Q: What does r²SCAN+rVV10 give for monoclinic La4GePSe2 (space group P2/m)?
A: The bulk modulus is 71 GPa.

Task: estimate the HSEsol result for α-Zn3P2.
Answer: lattice constant a 8.005 Å and lattice constant c 11.275 Å
In experiments on it, a = 8.1, c = 11.45 Å (tetragonal).

Q: What does r²SCAN with HSE06 band edges give for a Si-on-B substitution (SiB) in triclinic Mg2B2O5 (site multiplicity 2, Wyckoff letter i, coordinates 0.2, 0.68, 0.36)?
A: The zero phonon line (hole capture at charge -1) is 4.01 eV, the relaxation energy (hole capture at charge -1) is 2.12 eV, the mean phonon energy (hole capture at charge -1) is 80 meV, the lower bound on the Huang Rhys factor (hole capture at charge -1) is 26.4, the classical barrier to nonradiative capture (hole capture at charge -1) is 0.42 eV and the emission peak if radiative (hole capture at charge -1) is 1.89 eV.

Task: estimate the GGA-PBEsol result for BaTiSe3 (space group P3m1).
Answer: mean electron effective mass 0.70 m_e

Q: What does r²SCAN+U give for triclinic LiFeV(PO4)2(OH)2 (space group P1)?
A: The Neel temperature is 37 K, the mean field temperature is 75 K, the Curie Weiss temperature is -50 K, the magnon bandwidth is 34 meV, the fastest magnon speed is 4.2 km/s and the slowest magnon speed is 1.1 km/s.

Task: estimate the HSE result for trigonal WSeS (space group P-3m1).
Answer: calculated band gap 1.4 eV
Measurements on WSeS (P3m1) find an optical gap of 1.84 eV (film, 1 layer, photoluminescence band centre).

Q: What does r²SCAN+U+rVV10 give for trigonal BaAgMnCl6 (space group P-31c)?
A: The formation energy is -1.6 eV/atom.

Task: estimate the r²SCAN+rVV10 with HSE06 band edges result for chalcopyrite MgGeAs2(001) deposited on tetragonal CdSnAs2(100) (remark: not checked against measurements).
Answer: valence offset (film less substrate) -0.32 eV and conduction offset (film less substrate) 1.00 eV

Q: What does HSE give for monoclinic Sr3TaO6 (space group P2_1/c)?
A: The calculated band gap is 0.3 eV.

Q: What does r²SCAN+rVV10 give for rhombohedral SrAu8Bi3 (space group R3m)?
A: The density is 14.73 g/cm³, the energy above competing phases is 19 meV/atom, the cohesive energy is 3.55 eV/atom and the states at Fermi level is 0.26 per eV per atom.

Q: What does r²SCAN+rVV10 shifted to the HSE06 gap give for tetragonal Tl2SnIBrCl2 (space group I4mm)?
A: The refractive index at long wavelengths is 2.36, the electronic permittivity is 5.59, the refractive index at 589 nm is 2.57, the birefringence at long wavelengths is 0.132, the birefringence at 589 nm is 0.269 and the onset of direct absorption at 1 per μm is 1.84 eV.

Task: estimate the r²SCAN+rVV10 result for tetragonal Cs5BaI8 (space group I-4).
Answer: nearest neighbours (Ba–I) 3.56 Å and nearest neighbours (Cs–I) 3.76 Å

Task: estimate the HSE result for trigonal Rb2NaCoH6 (space group P-3m1) (remark: doubtful: it includes the strain energy of another functional's geometry).
Answer: formation energy -0.3 eV/atom

Q: What does r²SCAN give for tetragonal Cr4AlSi (space group P4/mmm)?
A: The resistivity times mean free path along worst axis is 37.5 ×10⁻¹⁶ Ω m² and the spin polarisation of current is 40 %.

Task: estimate the r²SCAN result for Sc2CrAlC (space group P4/mmm).
Answer: calculated band gap 0.0 eV

Q: What does r²SCAN+rVV10 shifted to the HSE06 gap give for orthorhombic MgH4S2I2 (space group Cmm2)?
A: The refractive index at 589 nm (along a) is 1.93, the refractive index at 589 nm (along b) is 2.03 and the refractive index at 589 nm (along c) is 1.99.